Calculated properties

- LiMnPO₄·3H₂O in #143: r2SCAN+U+rVV10 (remark: the magnetic order is undecided) magnetic moment per atom 0.00 μ_B/atom
- TiLi₂S₃ in #12: r2SCAN+D4 magnetic moment per atom 0.00 μ_B/atom
- SrMgSe2 in R-3m: DFT-r2SCAN magnetic moment per atom 0.00 μ_B/atom
- AlLaSi in #194: DFT-r2SCAN magnetic moment per atom 0.00 μ_B/atom
- UBa₂O₂Cl₂F₄ in #12: DFT-r2SCAN magnetic moment per atom 0.00 μ_B/atom
- LiKSiAs₂ in #119: DFT-r2SCAN magnetic moment per atom 0.00 μ_B/atom
- GaNbZr in #194: DFT-r2SCAN magnetic moment per atom 0.00 μ_B/atom
- defect chalcopyrite CdAl2Se4 in I-4: HSEsol magnetic moment per atom 0.00 μ_B/atom
- SrRa₂Br₆ in #189: r2SCAN+rVV10 magnetic moment per atom 0.00 μ_B/atom
- V₂BAs in #194: DFT-PBE magnetic moment per atom 0.00 μ_B/atom
- Zr2Fe9Si8 in P6/mmm: DFT-r2SCAN magnetic moment per atom 0.00 μ_B/atom
- InVO4 in I41/amd: DFT-PBEsol magnetic moment per atom 0.00 μ_B/atom
- Bi2FeOs3O14 in C2/m: DFT-r2SCAN magnetic moment per atom 0.10 μ_B/atom
- MnCs₃F₆ in #139: r2SCAN+U (remark: the magnetic order is undecided) magnetic moment per atom 0.40 μ_B/atom
- GaAlP2N4 in P1: DFT-HSE06 magnetic moment per atom 0.00 μ_B/atom
- Ca2VO4 in P-1: r2SCAN+U magnetic moment per atom 0.00 μ_B/atom
- Ba₂KNPo in #63: DFT-r2SCAN magnetic moment per atom 0.00 μ_B/atom
- LiYAuTl in F-43m: DFT-PBEsol magnetic moment per atom 0.00 μ_B/atom
- LiV2O5F in Cm: r2SCAN+rVV10 magnetic moment per atom 0.00 μ_B/atom
- HgTlCs₂Br₄Cl₂ in #139: r2SCAN+rVV10 magnetic moment per atom 0.00 μ_B/atom
- MnUSbN in #129: r2SCAN+rVV10 magnetic moment per atom 0.00 μ_B/atom
- Cs3Fe2W9O30 in Cm: r2SCAN+U (remark: the magnetic order is undecided) magnetic moment per atom 0.16 μ_B/atom
- MnTb₂SbO₇ in #74: r2SCAN+U+rVV10 (remark: 4f moments left out) magnetic moment per atom 0.00 μ_B/atom
- YPbO₂Br in #107: r2SCAN+rVV10 magnetic moment per atom 0.00 μ_B/atom
- Al₃ScC₃ in #194: r2SCAN+rVV10 magnetic moment per atom 0.00 μ_B/atom
- GaMgAgTe₃ in #8: DFT-r2SCAN magnetic moment per atom 0.00 μ_B/atom
- CoS2 in Pa-3: r2SCAN+rVV10 magnetic moment per atom 0.33 μ_B/atom; vs experiment: net moment 0.31 μB/atom (from the magnetisation, on a single crystal)
- scandium oxychloride (ScOCl) in #187: r2SCAN+rVV10 magnetic moment per atom 0.00 μ_B/atom
- BaAuGe in Imm2: DFT-PBEsol magnetic moment per atom 0.00 μ_B/atom
- Zn₂SeCl₂ in #115: r2SCAN+rVV10 magnetic moment per atom 0.00 μ_B/atom
- BiAu₃Mg₄ in #123: DFT-r2SCAN magnetic moment per atom 0.00 μ_B/atom
- Se₂S in #156: rev-vdW-DF2 magnetic moment per atom 0.00 μ_B/atom